Computed values

DFT (r2SCAN) gives AuScOSe [#17] an electron density-of-states effective mass of 2.2 m_e, a N_c at 300 K of 8.4e+19 cm⁻³, an energy distance from the lowest conduction band to the next of 0.12 eV, an effective mass of holes of 0.73 m_e, a hole density-of-states effective mass of 1.5 m_e and an effective valence band density of states (300 K) of 4.6e+19 cm⁻³. DFT (r2SCAN) predicts that SrMg9Cu3 [#12] has a modulus of elasticity in shear of 23.0 GPa, a Young modulus of 59.1 GPa, a Poisson coefficient of 0.28, a ρ_calc of 3.07 g cm⁻³, a bulk modulus of elasticity of 45.4 GPa and a universal anisotropy index A^U of 0.66. r²SCAN+rVV10 gives Ir(111) in contact with InTaO4(010) (wolframite structure) (remark: this method failed a lab check: a work of adhesion's change between two substrates) a work of separation of 1.50 J m-2, a min(W_sep, 2γ_metal) of 1.50 J m-2 and a contact angle (CA) of 119 deg. DFT (r2SCAN) gives Ga2SnO4 [Ama2] a phonon cut-off frequency ν_max of 826 cm-1, a highest LO phonon frequency at Γ of 826 cm-1, an arithmetic mean of the phonon frequencies of 343 cm-1, a Debye temperature from the mean phonon frequency of 658 K, a largest frequency gap in the phonon band structure of 73 cm-1 and a zero-point vibrational energy of 63.8 meV atom⁻¹. r²SCAN+rVV10 predicts that amorphous Si0.72Zr0.21Al0.07O0.405N1.04 (remark: a learned potential made the glass) has a density d of 3.58 g cm⁻³. DFT-PBEsol gives Ti3Mo2Si2C7 [#160] a Voigt–Reuss–Hill shear modulus of 49.12 GPa, a VRH-averaged elastic modulus E of 136.2 GPa, an elastic stiffness c11 of 305.4 GPa, an elastic stiffness c12 of 137.4 GPa, an elastic stiffness c13 of 143.4 GPa and an elastic stiffness c33 of 350.4 GPa. hybrid DFT (HSE06) gives NaBa2Al2H11 [#139] a calculated E_gap of 3.51 eV. In the lab, Cs2ZnSn3Se8 (P212121) shows a volume of 32.44 Å³/atom (293 K, diffraction). revPBE predicts that Cs2ZnSn3Se8 [#19] (remark: it relaxed far from the starting structure) has a cell volume per atom of 41.7 A^3/atom. r²SCAN+rVV10 shifted to the HSE06 gap gives Sr2HfS4 [#55] a calculated energy difference ΔE (absorption onset minus band gap) of 0.47 eV, an energy at which direct absorption first reaches 10 per micrometre of 3.87 eV, an α at 589 nm (direct transitions only) of 0.00 per μm and a maximum theoretical PV efficiency for a 0.5-micrometer-thick absorber (direct absorption only) of 5.4 %. DFT (r2SCAN) gives InGa2P3 [Cmc21] (+1.2% biaxial strain in the (100) plane) a min. optical phonon freq. at Γ (imag. as negative) of 56.64 cm-1, an orientationally averaged electronic relative permittivity ε_r,∞ of 9.448 and an orientationally averaged refractive index in the long-wavelength limit of 3.074. r²SCAN+U shifted to the HSE06 gap gives BiCrSnO6 [#102] a long-wavelength limit of the optical refractive index n_∞ of 2.22, an ε_inf of 4.94, a refractive index at 589 nm of 2.35, a Δn(λ → ∞) of 0.155, a birefringence value (Δn) at λ = 589 nm of 0.151 and an energy at which direct absorption first reaches 1 per micrometre of 2.68 eV. BEEF-vdW, on RPBE's structures gives Nb2N3(0 1 3) [#62] (slab: large) an O adsorption energy (BEEF-vdW) of -0.04 eV. HSE06 + spin-orbit coupling predicts that mobile holes (h⁺) in ordered Mg0.5Zn0.5Se [#156] has a highest power factor normalised by the relaxation time at 300 K of 7.6 ×10¹⁰ W/(m K² s), a highest power factor normalised by the relaxation time at 600 K of 21 ×10¹⁰ W/(m K² s) and a highest power factor normalised by the relaxation time at 900 K of 40 ×10¹⁰ W/(m K² s). MACE-MPA-0 (machine-learned potential) gives Zr2MnIr2ZnAl2 [Fmm2] an enthalpy of formation of -0.57 eV atom⁻¹. DFT (r2SCAN) gives Ag2Zn3Ga2 [#12] a resistivity–mean free path product along the worst axis of 15.4 ×10⁻¹⁶ Ω m². phonons at Γ and the response to a field (r²SCAN+rVV10) predicts that LaCo4Sn3Sb9 [P1] has an ε_s (AMSET input) of 57.5 and an effective PO phonon energy ħω_PO of 16 meV. DFT (r2SCAN) gives MnAlCm3S7 [P63] an effective mass of electrons along the crystallographic c axis of 1.9 m_e. r²SCAN+rVV10 gives RbAgHCl3 [C2/m] a m_h* along b of 0.91 m_e, a m_h* (3° from c) of 1.9 m_e and an effective hole mass along a direction tilted 3° from the normal to the b–c plane of 14 m_e. r²SCAN shifted to the HSE06 gap predicts that AuSb(PO4)2 [#12] has a long-wavelength limit of the optical refractive index n_∞ of 1.70, an ε_inf of 2.88, a refractive index at 589 nm of 1.73, a Δn(λ → ∞) of 0.069, a birefringence value (Δn) at λ = 589 nm of 0.083 and a V-number of 27. DFT (r2SCAN) predicts that ordered Ba0.25Sr0.75 [#123] has a ρ_calc of 2.88 g cm⁻³. r²SCAN+D3(BJ) predicts that Sc4SSe5 [C2/m] (remark: doubtful: it includes the strain energy of another functional's geometry) has an enthalpy of formation of -1.96 eV atom⁻¹. r²SCAN + spin-orbit coupling gives n-type carriers in C6H10CdCl4N2 [#14] a highest power factor normalised by the relaxation time at 300 K of 4.8 ×10¹⁰ W/(m K² s), a highest power factor normalised by the relaxation time at 600 K of 7.8 ×10¹⁰ W/(m K² s) and a highest power factor normalised by the relaxation time at 900 K of 8.6 ×10¹⁰ W/(m K² s). hybrid DFT (HSE06) gives ZnPaCl6 [#12] a calculated E_gap of 3.01 eV. r²SCAN+rVV10 predicts that C12H24N3O12Tb [#146] has an elastic modulus c15 of -1.0 GPa. r²SCAN+rVV10 predicts that hexagonal Ru(10-11)/zircon-type ZrSiO4(110) has a shortest nearest-neighbour distance across the interface of 2.04 Å and an interfacial dipole energy of 0.09 eV. r²SCAN+rVV10 predicts that BaYCuTe2Se [Cmcm] (remark: without LO-TO splitting) has a highest-frequency Γ mode without LO–TO splitting of 182 cm-1. DFT (r2SCAN) gives YZn2 [Fd-3m] a wavelength of the reflectance dip of 410 nm and a dip reflectance of 33 %. DFT-PBEsol gives a H substitutional on O in scheelite-type strontium molybdate(VI) [#88] (12.5% H) a total magnetic moment per cell of 1 μB. DFT (r2SCAN) predicts that copper indium disulfide (CuInS2) [#33] has an average Bader volume of Cu of 14.2 Å^3, an average Bader volume of In of 18.8 Å^3 and an average Bader volume of S of 25.9 Å^3. r²SCAN+rVV10 with HSE06 band edges gives interstitial H in Er2MgSe4 [Fd-3m] (in the growth that favours it most) an E_form (E_F at midgap) of 1.56 eV. DFT (r2SCAN) predicts that ScZnSn [P63/mmc] has a resistivity–mean free path product along the worst axis of 60.2 ×10⁻¹⁶ Ω m². r²SCAN + spin-orbit coupling predicts that Sr3As4 [#43] (remark: The undoped crystal's own electrons and holes change the coefficient by 10 μV/K or more up to 10¹⁸ per cm³ at 600 K and up to 10¹⁹ at 900 K, and the second set's often at heavier doping and lower temperature too. Those values, of which some even have their sign reversed, hang on the gap, and on giving electrons and holes the same relaxation time. r2SCAN usually makes a gap too narrow. HSE06 gives these bands a gap of 1.12 eV) has a thermopower S (undoped, T = 600 K) of -409 μV K⁻¹ and a thermopower S (undoped, T = 900 K) of -310 μV K⁻¹.